DFT results

r2SCAN+D3(BJ)-ATM predicts that Cs5F4Cl (C2/m) has a calculated band gap of 5.87 eV. MS1 gives Ba2ZnAs2 (Ibam) a volume of 31.0 Å³/atom. In the lab, Ba2ZnAs2 (Ibam) shows a volume of 30.14 Å³/atom (200 K, diffraction). SCAN gives SrAg2Te2 (P-3m1) an electron effective mass of 0.12 m_e. r2SCAN+U predicts that Mg2MnF6 (P-31m) (at 300 K) has a frequency below which heat is carried in 100 nm grains (50%) of 105 cm-1 and a frequency below which heat is carried in 100 nm grains (90%) of 271 cm-1.